Simulation summary

compound, symmetry, system, lab value, theory, calculated E_gap [eV]
BaCs2P2O6, "R-3m, rhombohedral", -, -, r²SCAN, 5.3
α-cristobalite germania(100) slab, -, 12.5 Å film, "bulk GeO2 (rutile, P42/mnm): optical gap 5.35 eV (direct-allowed transition)", sX-LDA, 5.0
indium disilicate, "Fd-3m, cubic", -, -, vdW-DF, 2.1
TlY2PuO8, Cmmm, -, -, HSE06, 2.9
In7Ir9S24, C2/m, -, -, HSE06, 1.5
PaY2Rb2Te6, "C2/m, monoclinic", -, -, HSE06, 2.0
TlAu2Y, "Fm-3m, cubic", -, -, LDA, 0.0
HfNiTeO6, "P-31c, trigonal", -, -, HSE06, 4.2
Zr4YO9, "P1, triclinic", -, -, r²SCAN, 0.4
CuxAg1−xGaTe2 (x = 0.35), "I-42d, tetragonal", substitutionally disordered alloy, -, HSE06, 1.2
TaTlS3, "Pnma, orthorhombic", on the r2SCAN structure, optical gap 0.78 eV (at an unstated temperature), mTASK, 1.1
Fe(C3H6O)2(SCN)2, P-1, -, -, HSE06, 2.9
cubic rhenium trioxide, -, -, "band gap 0 eV (metallic, no gap)", HISS, 0.0
Ga3ZnMg4, "P4/mmm, tetragonal", -, -, r²SCAN, 0.0
Pd4SrP6, "C2/c, monoclinic", -, -, r²SCAN, 0.1
RbCl2, "I4/mmm, tetragonal", -, -, evGW0@PBEsol, 6.4